{"compound": "In₄BiSb₃", "space_group": "I4mm, tetragonal", "system": "external pressure of 2 GPa", "method": "r2SCAN-L", "density of states within about 0.2 eV of the Fermi energy [states/eV per atom]": 0.283}
{"compound": "TaRu2", "space_group": "P63/mmc", "method": "DFT-LDA", "density of states within about 0.2 eV of the Fermi energy [states/eV per atom]": 0.955}
{"compound": "TaNb2W4Ti", "space_group": "R-3m", "method": "BLYP", "density of states within about 0.2 eV of the Fermi energy [states/eV per atom]": 0.877}
{"compound": "L12 PtNi3", "space_group": "Pm-3m", "system": "+1.5% biaxial strain in the (001) plane, other dimensions held", "method": "r2SCAN+rVV10", "density of states within about 0.2 eV of the Fermi energy [states/eV per atom]": 1.240, "avg. Fermi velocity vF [10⁵ m/s]": 2.947, "near-EF spin polarization [%]": -74.55, "largest atomic spin magnetic moment [Bohr magnetons]": 0.899, "strain energy [meV/atom]": 8.281, "mean in-plane stress σ∥ (positive = tensile) [GPa]": 7.091}
{"compound": "Na₂PdO₂", "space_group": "R-3m, rhombohedral", "method": "GGA-PBEsol", "density of states within about 0.2 eV of the Fermi energy [states/eV per atom]": 0.544}
{"compound": "ScIrSn", "space_group": "P-62m, hexagonal", "method": "r2SCAN+D3(BJ)", "density of states within about 0.2 eV of the Fermi energy [states/eV per atom]": 0.491}
{"compound": "HfZrCSb", "space_group": "P6₃mc, hexagonal", "method": "AM05", "density of states within about 0.2 eV of the Fermi energy [states/eV per atom]": 0.470}
{"compound": "hexagonal FeGe", "space_group": "P6/mmm", "method": "GGA-PBEsol", "density of states within about 0.2 eV of the Fermi energy [states/eV per atom]": 0.806, "near-EF spin polarization [%]": -57.42, "largest atomic spin magnetic moment [Bohr magnetons]": 1.348, "observed": "ordered moment = 1.5 μB (B35-type hexagonal kagome (CoSn type), single crystal, for Fe, neutron scattering)"}
{"compound": "HfCrN", "space_group": "P4/nmm", "system": "+1% uniaxial strain along [001]", "method": "GGA-PBEsol", "density of states within about 0.2 eV of the Fermi energy [states/eV per atom]": 0.521, "strain energy [meV/atom]": 1.339, "uniaxial stress (tension positive) [GPa]": 3.976}
{"compound": "Hf₄Al", "space_group": "I4/m, tetragonal", "method": "GGA-PBEsol", "density of states within about 0.2 eV of the Fermi energy [states/eV per atom]": 1.182, "GH [GPa]": 52.83, "Hill Young's modulus EH [GPa]": 136.6, "elastic modulus C11 [GPa]": 164.6, "elastic modulus C12 [GPa]": 82.31, "elastic modulus C13 [GPa]": 86.50}
{"compound": "Mn₃Si", "space_group": "P6₃/mmc, hexagonal", "method": "r2SCAN meta-GGA", "remark": "not the ground state", "density of states within about 0.2 eV of the Fermi energy [states/eV per atom]": 0.441, "near-EF spin polarization [%]": -2.32, "largest atomic spin magnetic moment [Bohr magnetons]": 3.239, "observed": "Mn3Si (DO3, Fm-3m): ordered moment = 1.72 μB (for Mn, B site)"}
{"compound": "TaWN", "space_group": "P31m, trigonal", "system": "keeping the TaNbN lattice", "method": "r2SCAN meta-GGA", "density of states within about 0.2 eV of the Fermi energy [states/eV per atom]": 0.447}